DFT results

| Compound | Space group | lab value | Theory | Molar heat capacity at constant volume at 50 K [J/(mol K)] | Molar heat capacity at constant volume at 100 K [J/(mol K)] | Molar heat capacity at constant volume at 200 K [J/(mol K)] | Molar heat capacity at constant volume at 298 K [J/(mol K)] | Molar heat capacity at constant volume at 600 K [J/(mol K)] | Molar heat capacity at constant volume at 1000 K [J/(mol K)] |
|---|---|---|---|---|---|---|---|---|---|
| BiNi2ScO6 | R3 | - | r2SCAN+U | 21 | 72 | 154 | 196 | 234 | 243 |
| Sr5Ga2N4 | Cmce | - | r2SCAN | 73 | 147 | 217 | 244 | 266 | 272 |
| NiPtF6 | R-3 | - | r2SCAN+U | 28.0 | 73.6 | 132.8 | 160.8 | 188.0 | 195.2 |
| ZnCoSi2O6 | C2/c | - | r2SCAN+U | 22 | 65 | 129 | 167 | 219 | 237 |
| Sr3SnN | Pm-3m | - | r2SCAN+rVV10 | 55.5 | 90.5 | 112.5 | 118.5 | 123.0 | 124.0 |
| SiS | Cmc21 | - | r2SCAN+rVV10 | 9.6 | 19.8 | 33.2 | 40.4 | 47.0 | 48.8 |
| C16H24AgKN4O12 | I4/m | - | r2SCAN+rVV10 | 162 | 302 | 470 | 615 | 934 | 1143 |
| Ga2Se2S | I41md | - | r2SCAN+rVV10 | 40.0 | 75.5 | 106.0 | 115.5 | 122.0 | 124.0 |
| CaAu2(SO4)4 | C2/m | - | r2SCAN | 76 | 168 | 288 | 368 | 490 | 538 |
| As2P | C2/m | - | r2SCAN+rVV10 | 21.0 | 40.5 | 60.6 | 67.8 | 72.9 | 74.1 |
| Nb2(PO4)3 | C2/c | - | r2SCAN | 44 | 114 | 214 | 277 | 367 | 401 |
| K3Cu2O4 | Cmcm | - | r2SCAN | 45.0 | 103.5 | 162.0 | 188.1 | 214.2 | 220.5 |
| Er3BeCrS7 | P63 | - | r2SCAN | 64 | 146 | 233 | 265 | 289 | 295 |
| Sr(NO3)2 | Pa-3 | heat capacity = 149.9 J/(mol K) (298.15 K, evaluated compilation) | r2SCAN | 41.4 | 87.3 | 119.7 | 141.3 | 184.5 | 207.0 |
| Y2O2Se | P-3m1 | - | r2SCAN | 19.0 | 54.0 | 91.5 | 107.0 | 119.5 | 123.0 |
| Zr2Pt2GaBi | I-42d | - | r2SCAN | 51.0 | 105.0 | 135.6 | 143.4 | 148.2 | 148.8 |
| AgI | P63mc | AgI (phase not stated): heat capacity = 56.8 J/(mol K) (single crystal, 298 K) | r2SCAN+rVV10 | 33.6 | 44.4 | 48.4 | 49.2 | 49.8 | 49.8 |
| Cs2IrOCl5 | Cmcm | - | r2SCAN+rVV10 | 90.9 | 147.6 | 191.7 | 206.1 | 218.7 | 222.3 |
| MgTeO4 | P2/c | - | r2SCAN | 8.4 | 33.6 | 79.2 | 106.2 | 135.6 | 144.0 |
| BiS2 | C2/m | - | r2SCAN+rVV10 | 25.5 | 46.8 | 63.9 | 69.3 | 73.5 | 74.4 |
| C4H4BrCsN2O3 | P21/c | - | r2SCAN+rVV10 | 66 | 104 | 146 | 180 | 260 | 310 |
| CsLuS2 | R-3m | - | r2SCAN+rVV10 | 36.4 | 65.6 | 88.0 | 94.0 | 98.4 | 99.2 |
| Ti2Si | I4/mcm | - | r2SCAN | 5.4 | 27.3 | 54.9 | 64.5 | 72.0 | 73.8 |
| AuGaO2 | R-3m | - | r2SCAN | 18.0 | 36.8 | 64.4 | 79.2 | 93.6 | 97.6 |
| Cr4Se3S3 | R3 | - | r2SCAN | 42 | 123 | 201 | 226 | 243 | 247 |
| ScI3 | R-3 | - | r2SCAN+rVV10 | 54.0 | 79.6 | 93.6 | 96.8 | 99.2 | 99.6 |
| YBi(PO4)2 | I-4m2 | - | r2SCAN | 32 | 89 | 160 | 203 | 262 | 284 |
| Ba3In2As4 | C2/m | - | r2SCAN+rVV10 | 112.5 | 180.0 | 211.5 | 218.7 | 223.2 | 224.1 |
| double perovskite LiLa2RuO6 | - | - | r2SCAN | 34 | 86 | 162 | 199 | 234 | 244 |
| Zn3CoAl8O16 | P-4m2 | - | r2SCAN+U | 25 | 118 | 330 | 470 | 627 | 672 |
| LaNiO2 | P4/mmm | - | r2SCAN+U | 19.2 | 46.4 | 74.8 | 86.4 | 96.0 | 98.4 |
| rhombohedral Li3Fe2(PO4)3 | - | - | r2SCAN+U | 34 | 118 | 250 | 328 | 434 | 472 |